Simulation summary

At the DFT (PBEsol) level, Mn3Al2Si3O12 garnet shows a spin moment of Mn of 4.21 μB.
Experimentally, MnBr2 (P-3m1) has an ordered moment of 5 μB (CdI2 type, for Mn). According to SCAN, manganous bromide (#164) has a spin moment of Mn of 4.50 μB.
Measurements on Mn3B4 (Immm) find an ordered moment of 2.92 μB (for Mn, the larger of two Mn sites' saturated moments, by neutron diffraction). According to HSE06 hybrid DFT, Mn3B4 (#71) has a spin moment of Mn of 3.60 μB.